Calculated properties

Compound, Space group, System, Functional, Remark, Result, measured
KGdTe2, R-3m, -, r²SCAN+rVV10, -, cell volume per atom 35.5 Å^3/atom, volume 35.66 Å³/atom (diffraction)
Ba₃Ho₂Cu₂PtO₁₀, "C2/m, No. 12", -, HSE06 hybrid DFT, 4f moments left out, magnitude of the largest Cu magnetic moment within atomic spheres 0.69 μB, -
Ta-Pd-Pt compound Ta₂Pd₄Pt, "C2/m, No. 12", -, r2SCAN meta-GGA, -, DOS at the Fermi level (SOC included) 0.50 per eV per atom, -
Hg3Se2S, Cc, "(001) surface, ending in Hg over Se2S and, on the other side, ending in 2 Hg over Se2S", r²SCAN+rVV10, -, average surface energy 0.43 J m⁻²; mean surface stress (fxx + fyy)/2 (tension positive) 0.2 N/m, -
Mn₂TaS₆ (manganese tantalum sulfide), "C2/m, No. 12", -, r²SCAN+rVV10, without LO-TO splitting, highest Γ-point phonon frequency 395 cm-1, -
BaGdAgS₃ (barium gadolinium silver sulfide), "Cmcm, No. 63", -, HSE06 hybrid DFT, -, theoretical energy band gap 2.51 eV, -
C2/c Bi₂Se₃O₁₀(110) deposited on Fdd2 Sr₃As₄(010), -, -, r²SCAN+rVV10 with HSE06 band edges, -, VBO (Bi₂Se₃O₁₀ − Sr₃As₄) -3.75 eV, -
Pm3̄n Nb₃Ge(111)/R3m InSe(0001) interface, -, -, r²SCAN+rVV10, this method failed a lab check: work of separation, W_sep 1.99 J m⁻², -
Ba2GeP2, P21/c, interstitial H, r²SCAN+rVV10 with HSE06 band edges, further charges may be stable, zero-phonon line (ZPL) for hole capture at q = -1 0.63 eV; relaxation energy for hole capture in charge state -1 0.27 eV; mean energy of the phonons coupled to hole capture by a centre of charge -1 50 meV; classical barrier for nonradiative hole capture in charge state -1 0.12 eV; luminescence peak if a centre of charge -1 captures a hole radiatively 0.36 eV; emission FWHM at room temperature for hole capture in charge state -1 0.32 eV, -
Mg₃CdZn₃O₇ (magnesium cadmium zinc oxide), "Cm, No. 8", "neutral V_O (site 1 of 7), 28-atom supercell, elemental reference states", HSE06 hybrid DFT, doubtful: it includes the strain energy of another functional's geometry, E_f 3.43 eV, -
Na₂MgSe₂ (sodium magnesium selenide), "Ibam, No. 72", -, r²SCAN+rVV10, -, hull distance 31 meV atom⁻¹; cohesive energy (E_coh) 3.23 eV/atom; density 3.04 g/cm^3, -
CoNi3Be4, I4/mmm, -, r2SCAN meta-GGA, -, shear modulus 140 GPa; Young's modulus E 341 GPa, -